## ScMoN$_3$ [Ama2]
HSE06 results
unit-cell parameter a: 3.578 Å
unit-cell edge length b: 14.29 Å
cell length c: 5.070 Å
theoretical density: 4.686 g/cm^3
average nearest-neighbor distance: 1.887 Å
min. N–1NN distance: 1.755 Å

## CaZrIr$_2$Al [I$\bar{4}$m2]
r²SCAN results
unit-cell parameter a: 4.221 Å
cell length c: 11.34 Å
theoretical density: 8.920 g/cm^3
average nearest-neighbor distance: 2.719 Å

## C$_3$H$_6$N$_8$ [P$\bar{1}$]
r2SCAN+D3(BJ) results
unit-cell parameter a: 6.133 Å
unit-cell edge length b: 6.991 Å
cell length c: 7.866 Å
theoretical density: 1.808 g/cm^3
average nearest-neighbor distance: 1.165 Å
min. C–1NN distance: 1.306 Å

## Cr6O [P-31m]
r²SCAN results
unit-cell parameter a: 4.544 Å
cell length c: 4.203 Å
theoretical density: 7.245 g/cm^3
average nearest-neighbor distance: 1.929 Å

## A15 Zr$_3$Au [Pm$\bar{3}$n]
PBEsol results
unit-cell parameter a: 5.448 Å
observed: a = 5.486 Å (diffraction)

## A-site-ordered perovskite SrFe$_4$Cu$_3$O$_{12}$
r²SCAN results
remark: doubtful
unit-cell parameter a: 7.279 Å
observed: a = 7.349 Å (cubic AA'3B4O12-type perovskite)

## In2GaAsSb2 [P3m1], +1.5% biaxial strain in the (0001) plane
r²SCAN results
unit-cell parameter a: 4.499 Å
cell length c: 21.59 Å
theoretical density: 5.423 g/cm^3
average nearest-neighbor distance: 2.689 Å
min. In–1NN distance: 2.641 Å
d$_{max}$ from In to its first coordination shell: 2.849 Å

## rhombohedral B$_4$C
r2SCAN+D3 results
unit-cell parameter a: 5.617 Å
cell length c: 12.041 Å
observed: a = 5.596, c = 12.07 Å (polycrystal, fibers made from carbon fiber, average of several samples, X-ray diffraction)